Formation energy: theory against experiment

### D022 HfGa3
| source | value | notes |
|---|---|---|
| the RPA on formation and cohesion (on r2SCAN's orbitals) | -0.39 eV/atom | calculated |
| DFT-r2SCAN | -0.413 eV/atom | calculated |
| DFT-PBE | -0.378 eV/atom | calculated |
| lab | -169.6 kJ/mol, or -0.4394 eV/atom | formation enthalpy, 298 K, direct synthesis calorimetry |
| lab | -169 kJ/mol, or -0.439 eV per atom | formation enthalpy, by direct synthesis calorimetry |

### KBO2 (R-3c)
| source | value | notes |
|---|---|---|
| DFT-PBE | -2.297 eV/atom | calculated |
| DFT (LDA) | -2.552 eV/atom | calculated |
| DFT-HSE06 | -2.372 eV/atom | calculated |
| PBE0 | -2.372 eV/atom | calculated |
| DFT-r2SCAN | -2.467 eV/atom | calculated |
| lab | -981.6 kJ/mol, or -2.543 eV/atom | formation enthalpy, 298.15 K |

### PuAl4 (Imma)
| source | value | notes |
|---|---|---|
| DFT-r2SCAN | -0.322 eV/atom | calculated |
| lab | -34.4 kcal/mol, or -0.298 eV/atom | formation enthalpy, 298 K |
| lab | -181 kJ/mol, or -0.3752 eV/atom | formation enthalpy |
| lab | -180.8 kJ/mol, or -0.3747 eV/atom | formation enthalpy, solution calorimetry |

### chiolite (Na5Al3F14)
| source | value | notes |
|---|---|---|
| DFT-PBEsol | -3.245 eV/atom | calculated |
| DFT (LDA) | -3.468 eV/atom | calculated |
| DFT-r2SCAN | -3.52 eV/atom | calculated |
| DFT-PBE | -3.226 eV/atom | calculated |
| DFT-HSE06 | -3.387 eV/atom | calculated |
| lab | -7581.4 kJ/mol, or -3.5716 eV/atom | formation enthalpy, chiolite, single crystal, 298.15 K, solid-electrolyte emf |
| lab | -7580 kJ/mol, or -3.57 eV/atom | formation enthalpy, 298 K, thermochemical tables |

### La2Mo3O12 (C2/c)
| source | value | notes |
|---|---|---|
| DFT-HSE06 | -2.561 eV/atom | calculated |
| r2SCAN+U | -2.639 eV/atom | calculated |
| DFT-r2SCAN | -2.736 eV/atom | calculated |
| r2SCANh | -2.723 eV/atom | calculated |
| lab | -4324 kJ/mol, or -2.636 eV/atom | formation enthalpy, monoclinic |

### Na2ZrO3 (C2/c)
| source | value | notes |
|---|---|---|
| r2SCAN+D3(BJ) | -2.756 eV/atom | calculated |
| DFT-r2SCAN | -2.724 eV/atom | calculated |
| DFT-PBEsol | -2.537 eV/atom | calculated |
| SevenNet-l3i5 (machine-learned potential) | -2.488 eV/atom | calculated |
| lab | -1686 kJ/mol, or -2.913 eV/atom | formation enthalpy, powder, 298.15 K, hydrofluoric-acid solution calorimetry |

### TiOCl (Pmmn)
| source | value | notes |
|---|---|---|
| DFT-PBE | -2.335 eV/atom | calculated |
| LAK | -2.695 eV/atom | calculated |
| DFT (LDA) | -2.652 eV/atom | calculated |
| DFT-r2SCAN | -2.626 eV/atom | calculated |
| DFT-PBEsol | -2.421 eV/atom | calculated |
| lab | -184.2 kcal/mol, or -2.663 eV/atom | formation enthalpy, 298 K |
| lab | -180 kcal/mol, or -2.6 eV/atom | formation enthalpy, 298 K |
| lab | -761.5 kJ/mol, or -2.631 eV/atom | formation enthalpy, FeOCl type, 298 K |

### CBrN (Pmmn)
| source | value | notes |
|---|---|---|
| SevenNet-l3i5+D3(BJ) (machine-learned potential) | 0.34 eV/atom | calculated |
| rVV10 | 0.304 eV/atom | calculated |
| RPA@r2SCAN | 0.441 eV/atom | calculated |
| PBEsol+D3(BJ)-ATM | 0.406 eV/atom | calculated |
| r2SCAN+D3(BJ)-ATM | 0.384 eV/atom | calculated |
| lab | 33.58 kcal/mol, or 0.4854 eV/atom | formation enthalpy, 298 K |
| lab | 32.5 kcal/mol, or 0.47 eV/atom | formation enthalpy, 298 K, alkaline hydrolysis calorimetry |